Calculated properties

Crystal & Space group & System & Theory & Result & experimental value \\
\hline
AlAs & P6_3mc & - & HSE06 & theoretical min. direct gap 2.69 eV; theoretical band gap with SOC 2.20 eV & AlAs (F-43m): smallest direct gap 3.13 eV (Γ point); AlAs (cubic, F-43m): band gap 2.16 eV (indirect) \\
(10-12) HoCuPb surface & P6_3mc & top layer half a layer of Cu, then Pb & r2SCAN & WF 3.60 eV & - \\
ZrPd2Zn & P6_3/mmc & - & r2SCAN & average volume per atom 17.0 Å³/atom & - \\
CoRhSi & P4/nmm & - & r2SCAN & mean Bader atomic volume of cobalt 10.4 Å³; mean Bader atomic volume of rhodium 16.0 Å³; mean Bader atomic volume of silicon 10.4 Å³ & - \\
Ca6P3F & Cmc2_1 & - & r²SCAN+rVV10 & μ_0M 0.086 T; Fermi-level spin polarization 72 % & - \\
GeV4S8 & F-43m & - & r2SCAN & splitting between the top valence band and the next same-spin band 0.00 eV & - \\
RbEuIrH6 & F-43m & - & r2SCAN & theoretical band gap E_g 0.64 eV & - \\
ZnGa2TeO6 & C2/c & - & r2SCAN & bulk-to-shear modulus ratio 2.36; speed of longitudinal sound waves 5.41 km s⁻¹; transverse wave speed c_T 2.81 km s⁻¹; mean sound velocity v_m 3.15 km s⁻¹; T_D 409 K; κ_L,min 1.2 W/(m·K) & - \\
(311) CaTa2O6 surface & Pbcn & - & r2SCAN & γ_surf 1.08 J m-2 & - \\
orthorhombic perovskite LaGaO3 & - & - & HSE06 & theoretical band gap E_g 5.45 eV & band gap 4.4 eV \\
AgSnAsTe3 & P2_1/m & - & HSE06 + spin-orbit coupling & Seebeck coefficient S of the undoped material in its most conductive direction at room temperature 404 uV/K; Seebeck coefficient S of the undoped material in its most conductive direction at 600 K 158 uV/K; Seebeck coefficient S of the undoped material in its most conductive direction at 900 K 58 uV/K; intrinsic thermopower along the second most conductive direction at room temperature -570 uV/K; intrinsic thermopower along the second most conductive direction at 600 K -359 uV/K; intrinsic thermopower along the second most conductive direction at 900 K -273 uV/K & - \\
LiBa2Pb6 & Fm-3m & - & r2SCAN & DOS(E_F) 0.30 per eV per atom & - \\